Simulation summary

Within r²SCAN+rVV10, PdZrTe₂ (P3m1, trigonal) is found to have an E_above_hull of 0.0 meV/atom, a crystal binding energy relative to isolated atoms of 4.74 eV/atom, a crystal density of 6.71 g/cm^3 and a spin-orbit-corrected formation energy per atom of -0.877 eV/atom.

Within r²SCAN, BaV₆S₈ (R3̄, rhombohedral) is found to have a number of electrons in occupied 5p states per Ba atom of 6.0, a barycentre of the filled part of the Ba 5p band referenced to the Fermi energy of -13.29 eV, a number of electrons in occupied 3d states per V atom of 3.8, a barycentre of the filled part of the V 3d band referenced to the Fermi energy of -2.08 eV, a number of electrons in occupied 3p states per S atom of 4.8 and a barycentre of the filled part of the S 3p band referenced to the Fermi energy of -3.91 eV.

chalcopyrite CuBS₂ (under biaxial strain of +0.8% in the (100) plane) was studied in vdW-DF-cx, where its calculated bandgap equals 1.8 eV. When unstrained CuBS2 (I-42d) is measured, the band gap is 3.61 eV (powder, UV-Vis diffuse reflectance).

Lu₂ZrO₅ (Cmcm, orthorhombic) was studied in r²SCAN + spin-orbit coupling, where its energy separation of the spin-split valence bands equals 0.00 meV, its valence-band linear Rashba/Dresselhaus spin-splitting coefficient equals 0.00 eV Å, its energy separation of the spin-split conduction bands equals 0.00 meV and its linear spin-splitting coefficient of the conduction band equals 0.00 eV Å.

Electrons in BiCd2O2(AsO4) (Cmc21) was studied in r²SCAN + spin-orbit coupling, where its thermoelectric power at 900 K and a carrier density of 1e+18 cm⁻³ equals -696 μV K⁻¹, its thermoelectric power at 900 K and a carrier density of 1e+19 cm⁻³ equals -498 μV K⁻¹, its thermoelectric power at 900 K and a carrier density of 1e+20 cm⁻³ equals -300 μV K⁻¹ and its thermoelectric power at 900 K and a carrier density of 1e+21 cm⁻³ equals -101 μV K⁻¹.

Within rMS-RPBEl, Zr₂Pt₃SSe₉ (Cm, monoclinic) is found to have a CBM effective mass of 0.66 mₑ.

HfZr₃Nb₈ (R3m, rhombohedral) was studied in r²SCAN (remark: metallic, and in good metals electrons carry most of the heat), where its bulk modulus divided by modulus of rigidity equals 5.55, its vl equals 4.64 km/s, its shear-wave speed cs equals 1.77 km/s, its Debye sound velocity vD equals 2.01 km/s, its Debye temperature TD equals 220 K and its κph,min equals 0.62 W/m-K.

Within r²SCAN, TiNbCu₂Ge₄ (P4mm, tetragonal) is found to have a B0 of 140 GPa.

Ga₂SnBi₂ (I4/mmm, tetragonal) was studied in r²SCAN+rVV10, where its B0 equals 55 GPa.

Within band alignment in G0W0 (on r²SCAN's bands), a (033̄2) slab of Sc₂TeO₆ (P321, trigonal) (remark: about 0.4 eV more on a face of like energy) is found to have a surface ionisation potential of the most stable crystal face from one-shot GW of 8.82 eV and an EA (G0W0, most stable surface) of 3.03 eV.

Within r²SCAN, In₃Al₃Sb₅As (P3m1, trigonal) is found to have an enthalpy of formation of -0.3 eV/atom.

Within r²SCAN, La₃O₃(AsO₄) (C2/m, monoclinic) is found to have an E_above_hull of 0.0 meV/atom, a crystal binding energy relative to isolated atoms of 6.27 eV/atom and a crystal density of 5.44 g/cm^3.

Within GGA-PBEsol, Ni12ZnGe3 (Im-3m) is found to have a density of electronic states g(E) within roughly 0.4 eV on either side of the Fermi level of 0.962 states/eV per atom, a spin polarization ratio near the Fermi energy of -15.10 %, a max. atomic spin moment ms of 0.144 μ_B and an energy relative to the composition-weighted average of Ni₃Ge and Ni₃Zn in their Pm3̄m forms of 1.950 meV/atom.

Within BEEF-vdW, a (010) slab of Mg₂La₃Au₃Sn (Amm2, orthorhombic) (19.6 Å thick film) (remark: doubtful: it includes the strain energy of another functional's geometry) is found to have a surface energy per unit area of 1.1 J/m2.

Within HSE, Mg₂Sc₂MoWO₈ (C2/m, monoclinic) (uniaxial strain ∥ [010]: -0.75%) (remark: not the ground state) is found to have a cell length a of 10.61 angstrom, a b lattice parameter of 6.266 angstrom, a unit-cell parameter c of 5.854 angstrom, a crystal density of 5.571 g/cm^3, an average nearest-neighbor distance of 2.011 angstrom and a shortest O–X distance (X in the first shell) of 1.963 angstrom.

Hf₄PdGa₃ (Pmm2, orthorhombic) was studied in r²SCAN, where its density of states at the Fermi level with spin-orbit coupling equals 0.58 per eV per atom.

Within r²SCAN, Ti3NbFe2 (P4/mmm) is found to have an enthalpy of formation of -0.1 eV/atom.

La₅Ir₂In₂ (Cmce, orthorhombic) was studied in r²SCAN, where its number of electrons in occupied 5s states per In atom equals 1.3, its barycentre of the filled part of the In 5s band referenced to the Fermi energy equals -5.22 eV, its number of electrons in occupied 5p states per In atom equals 2.0 and its barycentre of the filled part of the In 5p band referenced to the Fermi energy equals -1.16 eV.

LaAuGa3 (Cmcm) was studied in r²SCAN, where its N_5d(EF) of La in states/(eV·La atom) equals 0.57, its N_4f(EF) of La in states/(eV·La atom) equals 0.11, its N_5d(EF) of Au in states/(eV·Au atom) equals 0.099, its N_4s(EF) of Ga in states/(eV·Ga atom) equals 0.053 and its N_4p(EF) of Ga in states/(eV·Ga atom) equals 0.25.

Within r²SCAN, La₄CuIn₁₂ (Im3̄m, cubic) is found to have an EFG Vzz (La) of 5.47 ×10²¹ V/m², an electric field gradient asymmetry η at the lanthanum nucleus of 0.00, an abs(CQ) for La of 27.2 MHz, a highest nuclear quadrupole resonance frequency of lanthanum of 5.84 MHz and an EFG Vzz (Cu) of 0.00 ×10²¹ V/m².

Within r²SCAN with HSE06 band edges, Nb5Sb4 on SiGe(110) (remark: this method failed its lab check) is found to have a barrier height ΦBn of 0.70 eV and a barrier height ΦBp of 0.33 eV.

Within r²SCAN+rVV10, a neutral tellurium vacancy in MgCd₃Te₄ (P4̄3m, cubic) (in the tellurium-rich limit) is found to have an E_f (unrelaxed) of 4.00 eV and a net moment change of 0.0 μ_B.

Ca₃GeCl₈ (R3̄m, rhombohedral) was studied in HSE, where its calculated bandgap equals 4.7 eV.

VRhIr (Cmcm) was studied in r²SCAN, where its EFG Vzz (V) equals -0.85 ×10²¹ V/m², its electric field gradient asymmetry η at the vanadium nucleus equals 0.65, its abs(CQ) for V equals 1.07 MHz, its highest nuclear quadrupole resonance frequency of vanadium equals 0.220 MHz and its EFG Vzz (Rh) equals -1.80 ×10²¹ V/m².

Sc₂S₃ (C2/m, monoclinic) was studied in HSE, where its softest optical mode frequency at q = 0 (negative if unstable) equals 82.56 cm⁻¹.

K3LuSi3O9 (Pmn21) was studied in r²SCAN, where its CBM effective mass equals 0.62 mₑ.

C₇H₆ClN₅Zn (P2₁/c, monoclinic) was studied in r²SCAN+rVV10, where its nearest-neighbour bond length d(C–H) equals 1.08 angstrom, its distance between nearest nitrogen atoms equals 1.29 angstrom, its nearest-neighbour bond length d(C–N) equals 1.33 angstrom, its distance between nearest carbon atoms equals 1.38 angstrom, its nearest-neighbour bond length d(Zn–N) equals 1.98 angstrom and its nearest-neighbour bond length d(Zn–Cl) equals 2.20 angstrom.

Within r²SCAN, a (010) slab of Sn₇TaW₈O₃₂ (P1, triclinic) is found to have a surface energy per unit area of 0.5 J/m2.

Carbon incorporated on the arsenic sublattice in K₃Al₂As₃ (P2₁/m, monoclinic) (crystallographic site 2e, x/a = 0.31, y/b = 0.25, z/c = 0.47) was studied in r²SCAN+rVV10 with HSE06 band edges (remark: further charges may be stable), where its unpaired electron number in the q = 0 state equals 1 and its unpaired electron number in the q = -1 state equals 0.00.

Within HSE, YNi₂GeAs (Fmm2, orthorhombic) is found to have a density of electronic states g(E) within roughly 0.4 eV on either side of the Fermi level of 0.327 states/eV per atom.

V2AuC (P63/mmc) was studied in r²SCAN, where its net magnetic moment μ equals 0.0 μB per atom.

IrNi₂Cu₂Al₅ (P4mm, tetragonal) was studied in LDA, where its density of electronic states g(E) within roughly 0.2 eV on either side of the Fermi level equals 0.276 states/eV per atom.